When Zr2Ni9Zn (space group P4/mmm) is calculated with DFT-r2SCAN, the volume is 12.2 Å³/atom.
When tetragonal InCuTe2 (space group I-42d, no. 122) is calculated with DFT-r2SCAN, the volume is 30.3 Å³/atom. As measured, it has a volume of 29.33 Å³/atom (diffraction).
We ran r2SCAN+U on rhombohedral FeBiO3 (space group R3m, no. 160) and found that its formation energy is -1.51 eV/atom.
When monoclinic ZrBaS3 (space group Cc, no. 9) is calculated with r2SCAN+rVV10, the electrons per atom (filled shells, Ba 5p) is 6.0, the band centre from the valence band top (filled shells, Ba 5p) is -12.60 eV, the electrons per atom (filled shells, Zr 4d) is 2.7, the electrons per atom (filled shells, S 3p) is 4.9 and the band centre from the valence band top (filled shells, S 3p) is -2.13 eV.
When the bixbyite In2O3(201) surface (space group Ia-3, no. 206) (top layer a half layer of O, then O (out of InO2), In, InO (out of InO2), a half layer of O and O, from the bulk band edges) is calculated with DFT-r2SCAN, the surface ionization energy is 7.08 eV. Experimentally, In2O3 (Ia-3) has a surface ionisation energy of 8.15 eV.
When monoclinic CdMg2GeSe4 (space group Cm, no. 8) is calculated with rev-vdW-DF2, the density of states within about 0.2 eV of the Fermi level is 0.042 states/eV per atom.
When the orthorhombic V2B3(170) surface (space group Cmcm, no. 63) is calculated with DFT-r2SCAN, the surface energy is 3.01 J/m2.
When tetragonal Cu2AgPS4 (space group I-42m, no. 121) is calculated with DFT-r2SCAN, the electron Frohlich coupling is 0.261, the electron polaron binding is 8.8 meV, the electron polaron mass is 0.25 m_e, the hole Frohlich coupling is 0.472, the hole polaron binding is 16 meV and the hole polaron mass is 0.82 m_e.
When tetragonal AlRhFeTi (space group P4_2/mmc, no. 131) is calculated with DFT-r2SCAN, the volume is 13.0 Å³/atom.
When SrIn(BO3)2 (space group R-3) is calculated with DFT-r2SCAN, the magnetisation is 0.093 T and the spin polarisation at Fermi level is -100 %.
When the monoclinic FeCaO3(10-1) surface (top layer 2 O, then O) is calculated with DFT-r2SCAN, the surface energy is 1.03 J/m2.
We ran DFT-PBEsol on tetragonal CdMgSi2P4 (space group I-4, no. 82) and found that its lowest optical phonon at the zone centre (negative if imaginary) is 82.49 cm⁻¹, its mean electronic relative permittivity is 9.947, its mean lattice thermal conductivity at 300 K is 11.22 W/(m K), its lattice thermal conductivity across the c axis at 300 K is 11.56 W/(m K), its lattice thermal conductivity along the c axis at 300 K is 10.54 W/(m K) and its mean lattice thermal conductivity at 300 K with a single isotope of each element is 11.53 W/(m K).
When rhombohedral MnSeS (space group R3m, no. 160) (absolute temperature 600 K) is calculated with r2SCAN+rVV10, the median speed (heat carriers along the best direction) is 2.4 km/s and the median lifetime (heat carriers along the best direction) is 9.3 ps.
We ran DFT-r2SCAN on monoclinic SnCdTl2Te3Se (space group Cm, no. 8) and found that its formation energy is -0.31 eV/atom.
When Ca2Ag3Al5 (space group P-4m2) is calculated with DFT-r2SCAN, the states at the Fermi level per eV per atom of its element (Ca 3d) is 0.40, the states at the Fermi level per eV per atom of its element (Ag 4d) is 0.053 and the states at the Fermi level per eV per atom of its element (Al 3p) is 0.39.
We ran DFT-r2SCAN on tetragonal ZnY2Ca (space group P4/mmm, no. 123) and found that its colour CIELAB (L*) is 83, its colour CIELAB (a*) is -5, its colour CIELAB (b*) is 11 and its colour CIELAB (C*) is 13.
When tetragonal InHf2ScN (space group P4/mmm, no. 123) is calculated with DFT-r2SCAN, the interband ε2 (3 eV) is 18 and the interband ε2 (5 eV) is 8.8.
We ran r2SCAN+rVV10 with HSE06 band edges on Rb on Dy's site in RbDyS2 (space group R-3m) (remark: further charges may be stable) and found that its emission width at 300 K (electron capture at charge -1) is 0.40 eV.
When the point defect N_O in schafarzikite-type ZnSb2O4 (Wyckoff site 8g, x = 0.18, y = 0.68, z = 0.25) is calculated with r2SCAN with HSE06 band edges, the transition level above valence band (+3/+2) is 0.33 eV, the transition level below conduction band (+3/+2) is 3.30 eV, the transition level above valence band (0/-1) is 1.27 eV and the transition level below conduction band (0/-1) is 2.35 eV.
We ran DFT-PBEsol on tetragonal Cu3FeTi4 (space group P4/mmm, no. 123) and found that its volume is 13.6 Å³/atom.
When the monoclinic ZnCdTe2(11-1) surface (space group Cm, no. 8) (top layer ZnCdTe2, then ZnCdTe2, from the bulk band edges) is calculated with r2SCAN+rVV10, the surface ionization energy is 5.45 eV.
We ran HSE06 + spin-orbit coupling on holes in Ca2MgWO6 (space group P21/c) (remark: The holes are so heavy that they may hop rather than move in bands, which the calculation assumes) and found that its highest power factor over relaxation time (300 K) is 8.9 ×10¹⁰ W/(m K² s), its highest power factor over relaxation time (600 K) is 12 ×10¹⁰ W/(m K² s) and its highest power factor over relaxation time (900 K) is 14 ×10¹⁰ W/(m K² s).
When triclinic Mn2Cu3O8 (space group P-1, no. 2) is calculated with r2SCAN+U shifted to the HSE06 gap, the calculated onset above band gap is 0.05 eV, the onset of direct absorption at 10 per μm is 2.70 eV, the direct absorption at 589 nm is 0.00 per μm and the efficiency of an ideal solar cell 0.5 μm thick by direct absorption is 9.4 %.
We ran DFT-r2SCAN on tetragonal NiCr (space group P4/mmm, no. 123) and found that its site moments (Ni) is 0.22 μB.